Computed values

monoclinic SiBr<sub>2</sub> (space group C2/c) | r2SCAN+rVV10 | volume: 33.5 Å³/atom; vs experiment: volume = 34.42 Å³/atom (250 K, diffraction)
Ba2In3Ga4Ge (space group P-4m2) | DFT (r2SCAN) | volume: 25.6 Å³/atom